Calculated properties

Formula, Space group, Case, Method, Result, experimental value
SrB6, Pm-3m, -, DFT-HSE06, a-axis lattice constant 4.182 Å, a = 4.193 Å
YPd4Au3, Pmma, -, DFT-r2SCAN, a-axis lattice constant 9.312 Å; b 6.033 Å; c-axis length 4.871 Å, -
AlSCl, "R3m, no. 160", -, r2SCAN+D3(BJ), a-axis lattice constant 3.613 Å; c-axis length 18.26 Å; calculated density 2.280 g/cc; mean NN distance 2.150 Å, AlSCl (orthorhombic): density 1.87 g/cm³
CrB-type yttrium monosilicide, -, under uniaxial strain of -4.5% in the [010] direction, DFT-r2SCAN, a-axis lattice constant 4.337 Å; b 10.09 Å; c-axis length 3.848 Å; calculated density 4.615 g/cc; mean NN distance 2.667 Å; smallest first-neighbour distance of yttrium 2.865 Å, YSi (Cmcm): a = 4.25 Å (on the paper's own axes); unstrained YSi (Cmcm): density 4.515 g/cm³ (X-ray)
SnPt3S3Se5, Pm, -1% biaxial strain in the (001) plane, r2SCAN+D3(BJ), a-axis lattice constant 6.301 Å; b 3.645 Å; c-axis length 11.28 Å; calculated density 7.658 g/cc; mean NN distance 2.454 Å; smallest first-neighbour distance of platinum 2.396 Å, -
Ta2GaC, "R-3m, no. 166", -, DFT-r2SCAN, a-axis lattice constant 3.122 Å; c-axis length 20.43 Å; calculated density 12.82 g/cc; mean NN distance 2.336 Å, Ta2GaC (P63/mmc): density 13.05 g/cm³ (theoretical density from lattice parameters)
Ti4AlN3, P63/mmc, "Ca substituting for Ti (3-fold site), 12.5% Ca", DFT-r2SCAN, a-axis lattice constant 3.013 Å; c-axis length 24.13 Å; average distance from the dopant site to its 3 nearest neighbors 2.323 Å; relative change in mean atomic volume 5.350 %, -
rock salt rubidium iodide, "Fm-3m, no. 225", -, DFT-HSE06, a-axis lattice constant 7.453 Å, "a = 7.31 Å (rock salt, X-ray diffraction)"
Ca4IrO6, R-3c, "Ba substituting for Ca (6-fold site), 1 in 16", DFT-r2SCAN, a-axis lattice constant 9.352 Å; c-axis length 11.43 Å; average distance from the dopant site to its 6 nearest neighbors 2.532 Å; relative change in mean atomic volume 2.292 %, -
MnGa2Se4, I-4, -0.5% uniaxial strain along [001], DFT-HSE06, a-axis lattice constant 5.756 Å; c-axis length 10.80 Å; calculated density 4.737 g/cc; mean NN distance 2.442 Å; smallest first-neighbour distance of gallium 2.421 Å; maximum first-shell bond length around gallium 2.422 Å, "unstrained MnGa2Se4 (defect chalcopyrite, I-4): a = 5.677, c = 10.761 Å"
HfTiSe3Te, "P3m1, no. 156", -, r2SCAN+D3(BJ), a-axis lattice constant 3.697 Å; c-axis length 12.54 Å, -
NbAs2 (niobium diarsenide), "C2/m, no. 12", +3% equibiaxial strain in (100), DFT-r2SCAN, a-axis lattice constant 9.364 Å; b 3.521 Å; c-axis length 8.074 Å; calculated density 7.061 g/cc; mean NN distance 2.627 Å; smallest first-neighbour distance of arsenic 2.451 Å, "NbAs2 (C2/m): a = 9.402, b = 3.395, c = 7.821 Å (powder X-ray diffraction, on the paper's own axes); unstrained NbAs2 (monoclinic, C2/m): density 7.41 g/cm³"
MgZn2WO6, "R3, no. 146", -, DFT-r2SCAN, a-axis lattice constant 5.166 Å; c-axis length 13.82 Å, -
Pb2ZrNbO6, R3m, "Bi substituting for Pb (site 1 of 2), 1 in 8", DFT-r2SCAN, a-axis lattice constant 5.859 Å; c-axis length 14.19 Å; average distance from the dopant site to its 3 nearest neighbors 3.003 Å; relative change in mean atomic volume -0.121 %, -
melilite-type Eu2MgSi2O7, -, "La-on-Eu substitution, on 1 of 8 sublattice sites", DFT-PBEsol, a-axis lattice constant 8.010 Å; c-axis length 5.087 Å; average distance from the dopant site to its 8 nearest neighbors 2.572 Å; relative change in mean atomic volume 0.409 %, -
Cd2SiGeP3As, P1, -, DFT-HSE06, a-axis lattice constant 5.763 Å; b 5.803 Å; c-axis length 6.738 Å; calculated density 4.551 g/cc; mean NN distance 2.354 Å, -